Simulation summary

tetragonal ZrPt$_2$Ni [P4/mmm, No. 123] by r2SCAN → lowest q = 0 optical phonon frequency ν$_{opt}$ (minus sign if imaginary) 100.2 cm^-1
CdSb-type ZnAs, (100)-oriented surface, terminated by As over Zn by r2SCAN → surface relaxation Δz of the outer As atoms (relative to the slab center, outward positive) 0.27 Å
tetragonal LaV$_4$Fe$_8$ [I4/mmm, No. 139] by r2SCAN → saturation magnetization 0.70 T, spin polarization P at the Fermi energy 41 %
CaSc2O4 [Fd-3m], interstitial Sc by r2SCAN with HSE06 band edges (remark: further charges may be stable) → (3+/2+) triple donor level above the valence band 4.58 eV, (3+/2+) triple donor level below the conduction band 1.00 eV
Sr2GeO4 [Pna21], F on O's site, site 4a at 0.14 0.33 0.61 by HSE06 → (+/-) transition level above the valence band 3.95 eV, (+/-) transition level below the conduction band 1.53 eV
monoclinic Ba$_2$Cu$_3$O$_6$ [P2/m, No. 10] by r2SCAN → hole mass m$_h$ at 10 degrees from [101] 1.8 m₀, hole mass m$_h$ at 16 degrees from [10$\bar{1}$] 6.5 m₀
tetragonal TaO$_2$ [I4$_1$/a, No. 88] by r2SCAN → G 96.9 GPa, Young's modulus (Y) 258 GPa, Poisson coefficient 0.33, density ρ 10.1 g/cm³, bulk modulus 251 GPa, universal anisotropy index (5G_V/G$_R$ + K$_V$/K$_R$ − 6) 0.33 [experiment: TaO2 (tetragonal, P42/mnm): density = 10 g/cm³ (298 K)]
cubic LiZnP(110)/cubic ThO$_2$(110) interface, fit 2 by r2SCAN+rVV10 → separation work 1.06 J m-2, shortest film–substrate distance 1.84 Å, dipole potential step across the interface 1.94 eV
tetragonal RbCuO [I4/mmm, No. 139] by r2SCAN → band-gap shift per unit pressure 46.7 meV/GPa, calculated V(dE_g/dV) -1.44 eV, calculated slope of the minimum direct gap vs. ln(V/V$_0$) -1.52 eV, bulk modulus 30.8 GPa
orthorhombic ZnTiO$_3$ [Cmc2$_1$, No. 36] by r2SCAN → elastic constant C$_{44}$ 50.8 GPa, elastic constant C$_{55}$ 71.9 GPa, elastic constant C$_{66}$ 55.1 GPa
Ni3Pt [P4/mmm] by r2SCAN → Fermi-level density of states g(E$_F$) in the presence of SOC 1.32 per eV per atom, E$_{coh}$ (SOC) 4.73 eV per atom
monoclinic Zn$_4$(C$_2$O$_4$)(PO$_4$)$_2$·2H$_2$O [P2$_1$/c, No. 14] by r2SCAN+rVV10 → atomic volume 10 Å³/atom [experiment: volume = 10.17 Å³/atom (293 K, diffraction)]
IrNb3S8 [C2/m] by HSE06 → calculated energy gap 0.0 eV
cubic GaAs(111)A contacted by hexagonal Ti$_3$AlC$_2$(0001), fit 2 by r2SCAN+rVV10 with HSE06 band edges (remark: this method failed a lab check: a barrier's change between two metals on one substrate) → E$_c$ − E$_F$ at the interface 0.558 eV, E$_F$ − E$_v$ at the interface 0.748 eV
rutile-type FeF$_2$ by r2SCAN+U → energy above the hull (EAH) 0.0 meV/atom, density ρ 4.24 g/cm³ [experiment: density = 4.28 g/cm³ (rutile)]
ErPtSb [F-43m] by r2SCAN → largest longitudinal piezoelectric stress constant 0.41 C m⁻², longitudinal piezoelectric d constant maximised over direction 3.5 pC/N, largest shear piezoelectric strain coefficient 6.1 pC/N, unsigned hydrostatic piezo coefficient d$_h$ 0.0 pC/N, effective g$_{33}$ along the optimum direction 19.9 mV m/N, maximum k_t² 0.5 %
orthorhombic Zr$_6$IrN$_4$ [Cmcm, No. 63] by r2SCAN → abs. cross section per particle volume (small sphere in water, 400–700 nm) 25 μm²/μm³, abs. cross section per particle volume (small sphere in water, 700–1350 nm) 4.5 μm²/μm³
rhombohedral AgCuF$_6$ [R$\bar{3}$, No. 148], +2.4% biaxial strain in the (11-20) plane by SevenNet-0 (machine-learned potential) → lowest q = 0 optical phonon frequency ν$_{opt}$ (minus sign if imaginary) 35.57 cm^-1
La3Ni8Ga [R3m] by r2SCAN → L* 79, CIELAB red-green coordinate a* 0.00, CIE 1976 b* coordinate 2, CIELAB chroma 2
Co2CuGe2 [Pmma] by r2SCAN → spectral width of the hyperbolic region 0.00 eV, CIELAB chroma C*$_{ab}$ 2, L* 71, a* 2, b* value 2, smallest principal plasma frequency ħω_p 3.07 eV
tetragonal MgF$_2$(100)/rhombohedral Al$_2$O$_3$(01$\bar{1}$2) interface by r2SCAN+rVV10 → separation work 1.68 J m-2, shortest film–substrate distance 1.75 Å, dipole potential step across the interface 1.01 eV
triclinic C$_{22}$H$_{18}$Cl$_2$N$_2$Pd [P$\bar{1}$, No. 2] by r2SCAN+SOC → spin-splitting energy ΔE (VB) 0.00 meV, α (VB spin splitting) 0.00 eV Å, magnitude of the conduction-band spin splitting 0.00 meV, spin-splitting coefficient α$_{CB}$ 0.00 eV Å
monoclinic EuAcCl$_4$ [C2/c, No. 15] by r2SCAN+rVV10 → μ_Eu 6.91 μ_B
orthorhombic La$_5$Rh$_2$Pd$_2$ [Cmce, No. 64] by r2SCAN → ρλ along the worst axis 50.5 ×10⁻¹⁶ Ω m²
triclinic CsSb$_2$S$_4$ [P$\bar{1}$, No. 2] by r2SCAN+SOC → Seebeck coefficient at zero doping and T = 900 K -386 uV/K
monoclinic Cd$_5$Be$_3$S$_7$Te [Cm, No. 8] by HSE06 → calculated energy gap 2.4 eV
orthorhombic MgRuPtGa [Pmmm, No. 47] by r2SCAN → principal component of the electric field gradient at the magnesium site -0.70 ×10²¹ V/m², EFG asymmetry parameter η at the Mg site 0.98, magnitude of e²qQ/h at the Mg site 3.37 MHz, highest-frequency Mg NQR line 0.894 MHz, principal component of the electric field gradient at the ruthenium site 2.65 ×10²¹ V/m²
rhombohedral Fe$_3$TcO$_6$ [R32, No. 155] by r2SCAN+U → largest atomic magnetic moment 3.88 μ_B, saturation magnetization 0.00 T, E(lowest non-FM order) − E(FM) -216 meV per magnetic atom
tetragonal WFe$_5$Al$_4$ [P4/mmm, No. 123], (110)-oriented surface, 8.1 Å film by PBEsol → near-Fermi-level density of states (DOS, window half-width ≈ 0.2 eV) 0.863 states/eV per atom, spin polarisation of the electronic states near the Fermi level -41.96 %, largest local spin magnetic moment μ$_{spin}$ 2.064 μ_B
triclinic AgZn$_3$InS$_5$ [P1, No. 1] by r2SCAN (remark: signs depend on the cell's orientation) → piezoelectric constant d11 3.8 pC/N, piezoelectric constant d12 -2.3 pC/N, piezoelectric constant d13 -2.2 pC/N, piezoelectric constant d14 0.0 pC/N, piezoelectric constant d15 0.7 pC/N, piezoelectric constant d16 0.1 pC/N
monoclinic BaPbSe$_2$ [C2/c, No. 15] by HSEsol → calculated energy gap 2.1 eV
monoclinic CuCdAlSe$_3$ [Cm, No. 8] by evGW0@r2SCAN → calculated lowest direct bandgap 1.017 eV